Calculated properties

rhombohedral Li3MoBr6 (#160) / r2SCAN+D4 / ρ: 3.86 g/cm³ / energy above the convex hull of competing phases: 61 meV atom⁻¹
trigonal LiPd2Ga3 (#164) / r2SCAN meta-GGA / mean linear thermal expansion coefficient at 300 K within the full quasi-harmonic approximation (r2SCAN): 23.8 ×10⁻⁶ K⁻¹ / degree of cancellation of the positive CTE contribution by negative thermal expansion (NTE) modes at T = 300 K, calculated with r2SCAN: 0.0 %
Co2GeSi (P21) / r2SCAN meta-GGA / total magnetic moment per atom: 0.00 μB per atom
orthorhombic BaVS3 (#36) / r2SCAN meta-GGA (remark: the magnetic order is undecided) / largest local moment: 0.89 μB / magnetisation μ0M: 0.00 T / ferromagnetic stabilization energy relative to the lowest competing magnetic order: -1 meV per magnetic atom
SrLaCoO4 (C2/m) / r2SCAN+U / energy above the convex hull of competing phases: -31 meV atom⁻¹
L12 ScAl3 (#221) / DFT (PBE) / theoretical bandgap energy: 0.00 eV
orthorhombic CdZnSSe (#25), +1% biaxial strain in the (010) plane / DFT-LDA / theoretical smallest direct gap: 1.016 eV [expt.: Cd0.5Zn0.5S0.5Se0.5 (wurtzite, P63mc): band gap = 2.43 eV (film, 300 K, optical transmission)]
MgHgI4 (P21/m), sheet, 1 layer / DFT-LDA / VBM depth below vacuum: 6.08 eV
orthorhombic Rb2BaCdBi2 (#26) / r2SCAN+rVV10 / ρ: 5.98 g/cm³ / energy above the convex hull of competing phases: -18 meV atom⁻¹ / cohesive energy: 2.41 eV per atom
UO2(SO4) (P21/c) / HSE06+D3 / mean atomic volume: 14.5 Å^3/atom [expt.: volume = 15.08 Å³/atom (diffraction)]
cubic RbCoH3 (#221) / r2SCAN meta-GGA / ρ: 4.55 g/cm³ / cohesive energy: 2.37 eV per atom / density of states at the Fermi energy: 0.10 per eV per atom
monoclinic Cs2KMnO4 (#11) / r2SCAN+U (remark: the magnetic order is undecided) / largest local moment: 1.54 μB / magnetisation μ0M: 0.00 T / ferromagnetic stabilization energy relative to the lowest competing magnetic order: 0.0 meV per magnetic atom
V2MnGa (F-43m) / DFT (PBE) / ρ: 7.22 g/cm³ / energy above the convex hull of competing phases: 134 meV atom⁻¹ / cohesive energy: 4.44 eV per atom
orthorhombic BaSrCr2Se4 (#59) / DFT (PBE) / ΔEf: -1.16 eV per atom
elpasolite Cs2NaSbCl6 / the Bethe-Salpeter equation (on r2SCAN's bands) / S1 exciton binding energy (BSE): 0.851 eV / first bright exciton energy above S1: 0.000 meV / total oscillator strength of the lowest bright exciton: 2.94 per nm³ / lowest bright exciton oscillator strength for optimally polarised light: 2.9 per nm³ / exciton singlet–triplet splitting: 1041.8 meV
rhombohedral In4GaTe5 (#166), bromine substituting for tellurium (Br_{Te}) (site 2 of 3), 20% Br / DFT (PBE) / unit-cell parameter a: 4.346 Å / unit cell dimension c: 57.42 Å / average of the 6 shortest interatomic distances from the doping site: 3.272 Å / lattice volume change on a per-atom basis: 4.201 %
orthorhombic Ca3GeO (#62) / DFT (PBE) / total magnetic moment per atom: 0.00 μB per atom
rhombohedral Cs3Au3As2 (#166) / HSE06 hybrid DFT / theoretical minimum direct band gap: 1.95 eV
tetragonal Ge3C (#115) / DFT (PBEsol) / lowest zone-centre optic mode frequency (negative when imaginary): 95.74 1/cm
cubic ThRhSb (#216) / HSE06+D3 / theoretical bandgap energy: 1.22 eV
hexagonal LiIr (#187) / DFT (PBEsol) / elastic stiffness constant C33: 219.3 GPa / elastic stiffness constant C44: 26.78 GPa / VRH Poisson's ratio: 0.314 / longitudinal sound speed in the polycrystalline material: 4.442 km/s / transverse sound velocity vt of the polycrystalline aggregate: 2.312 km/s / ΘD (elastic): 326.2 K
tetragonal AlB2N2P (#119) / DFT (PBEsol) / K0: 216 GPa
monoclinic Ba2Sb2O5 (#14), +2% biaxial strain in the (001) plane, other dimensions held / r2SCAN meta-GGA / me*: 0.56 mₑ
CuSCN (P63mc) / HSE06 hybrid DFT / theoretical minimum direct band gap: 3.63 eV [expt.: CuSCN (rhombohedral beta-CuSCN, R3m): smallest direct gap = 3.84 eV (film, UV-vis absorption)]